Tables give the first ionization energy of lithium as 5.39 eV.

Gallium has a first ionization energy of 6.00 eV.

The first ionization energy of the cesium atom is 3.89 eV.

Xenon's first ionization energy is 12.13 eV.

Tables give the first ionization energy of bromine as 11.81 eV.

The element gold has a first ionization energy of 9.23 eV.